Computed values

| compound | space group | system | theory | remark | result | lab value |
|---|---|---|---|---|---|---|
| Sn$_{4}$MgS$_{5}$ | #166 | - | N12 | - | density of states within about 0.2 eV of the Fermi level 0.028 states/eV per atom | - |
| AgPbPuO$_{5}$ | #15 | - | r2SCAN+U | - | field gradient Vzz (Ag) -12.3 ×10²¹ V/m²; field gradient's asymmetry (Ag) 0.45; field gradient Vzz (Pb) 14.3 ×10²¹ V/m²; field gradient's asymmetry (Pb) 0.91 | - |
| LiCo4GaO8 | R-3m | - | r2SCAN+U | - | bulk modulus 202 GPa | - |
| Ba$_{3}$MgTaNbO$_{9}$ | #156 | - | r²SCAN | signs depend on the cell's orientation | electrons' part of the Pockels coefficient (r51) 0.22 pm/V; electrons' part of the Pockels coefficient (r22) 0.17 pm/V; electrons' part of the Pockels coefficient (r13) 0.21 pm/V; electrons' part of the Pockels coefficient (r33) 0.04 pm/V | - |
| Sr$_{4}$SeS$_{3}$ | #12 | point defect Sr$_{\mathrm{i}}$, growth conditions giving the lowest defect formation energy | r2SCAN+rVV10 with HSE06 band edges | further charges may be stable | formation energy with Fermi level in mid gap 2.06 eV | - |
| SnSe | I4/m | -0.8% biaxial strain in the (001) plane | HSE06 | - | calculated smallest direct gap 1.745 eV | unstrained SnSe (orthorhombic (GeS-type, Pnma)): smallest direct gap 1.07 eV (single crystal, 20 K, photoreflectance) |
| CsHg$_{2}$S$_{2}$Br | #59 | - | r2SCAN+rVV10 | - | field gradient Vzz (Cs) -6.38 ×10²¹ V/m²; field gradient's asymmetry (Cs) 0.83; quadrupole coupling size (Cs) 0.529 MHz; highest NQR line (Cs) 0.105 MHz; field gradient Vzz (Br) 3.56 ×10²¹ V/m²; field gradient's asymmetry (Br) 0.21 | - |
| MgCd$_{4}$Te$_{5}$ | #160 | point defect V$_{\mathrm{Mg}}$, growth conditions giving the lowest defect formation energy | r2SCAN+rVV10 with HSE06 band edges | - | formation energy with Fermi level at valence band top (charge +2) 1.67 eV; formation energy with Fermi level at valence band top (charge +1) 2.72 eV; formation energy with Fermi level at valence band top (charge 0) 2.21 eV; formation energy with Fermi level at valence band top (charge -1) 2.30 eV; formation energy with Fermi level at valence band top (charge -2) 3.10 eV | - |